With r2SCAN, we obtain for Zn$_3$B$_7$As$_2$N$_7$ (P3, No. 143) a V/N of 19.4 Å^3/atom.

Calculations on KInSn$_2$Ge$_3$ (Cmc2$_1$, No. 36) with r2SCAN yield a V/N of 27.7 Å^3/atom.

Calculations on K2SiN2 (I4/mmm) with PBEsol yield a V/N of 21.1 Å^3/atom.

Calculations on L12 Fe$_3$Ge (biaxially strained by +0.8% in the (001) plane) with SevenNet-l3i5 (machine-learned potential) yield a V/N of 12.3 Å^3/atom. In experiments on unstrained Fe3Ge (P63/mmc), the volume is 12.21 Å³/atom (diffraction).

With MS0, we obtain for LaMnBiO6 (P312) (remark: not the ground state) a V/N of 13.9 Å^3/atom.

With r2SCAN, we obtain for CaHfN$_2$ (P6$_3$mc, No. 186) a V/N of 13.2 Å^3/atom.

Calculations on HfSnSe$_4$ (P$\bar{3}$m1, No. 164) (biaxially strained by -1% in the (0001) plane) with LDA yield a V/N of 23.7 Å^3/atom.

Calculations on ScIn2B2N5 (R3m) with r2SCAN yield a V/N of 11.5 Å^3/atom.